When the Pd-Au-Zn compound PdAu₂Zn₈ (Imm2, orthorhombic) is calculated with DFT-r2SCAN, the ⟨q_Bader⟩(Pd) is -0.75 e, the ⟨q_Bader⟩(Au) is -0.92 e and the ⟨q_Bader⟩(Zn) is 0.32 e.
When a sheet of Ga2Se3 (C2/m) (1 layer) is calculated with HISS, the E_vac − E_CBM is 3.59 eV.
We ran DFT-HSE06 on xenotime YPO₄ and found that its computed smallest direct band-gap energy Eg,dir is 8.04 eV. In experiments on it, the optical gap is 8.55 eV (powder, 7 K, exciton peak in VUV luminescence excitation spectrum).
When the thallium lead oxide Tl₂Pb₂O₃ (C2/c, monoclinic) is calculated with DFT-r2SCAN, the effective mass of electrons is 0.44 m0.
We ran HISS on Na₂ScO₆I(112̄0) (R3̄, rhombohedral) (5.5 Å thin film) and found that its E_vac − E_VBM is 7.16 eV.
When P-4m2 InGaAs2(112) [zincblende (110)] on Fd-3m MgAl2O4(100), fit 4 is calculated with r2SCAN+rVV10 with HSE06 band edges, the hole barrier from InGaAs₂ into MgAl₂O₄ is 2.63 eV and the electron barrier from MgAl₂O₄ into InGaAs₂ is -4.08 eV.
We ran DFT-r2SCAN on the zirconium titanium nitride Zr₄TiN₅ (C2/m, monoclinic) and found that its ΔHf is -1.91 eV/atom.
When the barium calcium arsenide BaCaAs₂ (P6̄m2, hexagonal) is calculated with HSE06+SOC, the undoped electrical conductivity over relaxation time at 300 K is 0.00030 ×10¹⁸ per Ω m s, the undoped electrical conductivity over relaxation time at 600 K is 0.058 ×10¹⁸ per Ω m s and the undoped electrical conductivity over relaxation time at 900 K is 0.45 ×10¹⁸ per Ω m s.
We ran Stillinger-Weber (force field) on 8H-ZnS (remark: without LO-TO splitting) and found that its highest phonon wavenumber at q = 0 (without LO–TO splitting) is 474 cm-1. Experimentally, ZnS (F-43m) has a highest zone-centre phonon of 277 cm⁻¹ (Raman scattering at room temperature).
When BaFe(SeO₄)₂ (P1̄, triclinic) (T = 600 K) is calculated with r2SCAN+U, the lattice thermal conductivity along the a axis is 1.4 W/m-K, the b-axis lattice thermal conductivity is 1.4 W/m-K and the c-axis lattice thermal conductivity is 0.99 W/m-K.
When the Sc-Ni-Ga-Sn compound Sc₆Ni₂Ga₃Sn (I4mm, tetragonal) is calculated with DFT-PBEsol, the electronic DOS in a window of about ±0.4 eV centered on the Fermi energy is 0.700 states/eV per atom.
We ran DFT-r2SCAN on the Er-Al compound ErAl₂ (Fd3̄m, cubic) and found that its Er-site Vzz is 0.00 ×10²¹ V/m², its Al-site Vzz is 1.05 ×10²¹ V/m², its η of the EFG at Al is 0.00, its size of the Al NMR quadrupolar coupling CQ is 3.73 MHz and its max. NQR freq. (Al) is 1.12 MHz.
We ran DFT-r2SCAN on Na₂TeO₄ (P2₁/c, monoclinic) and found that its shortest Te–O bond length is 1.83 Å and its shortest Na–O bond length is 2.24 Å.
We ran r2SCAN+rVV10 on I41/amd Sn(110) on P4/mmm FePd(101) and found that its work of separation is 2.33 J/m^2, its minimum atom–atom distance between film and substrate is 2.57 Å and its ΔΦ (Sn relative to FePd) is -0.198 eV.
When RbEuO2 (R-3m) is calculated with DFT-r2SCAN, the mean atomic volume is 18.0 Å^3/atom. Experimentally, it has a volume of 17.98 Å³/atom (diffraction).
We ran DFT-r2SCAN on the Ta-Mn-Ru-Ga compound TaMnRuGa (F4̄3m, cubic) and found that its Ga 4s electron count per atom (filled states) is 1.1, its occupied Ga 4s band center relative to the Fermi level is -7.82 eV, its Ga 4p electron count per atom (filled states) is 2.6 and its occupied Ga 4p band center relative to the Fermi level is -3.76 eV.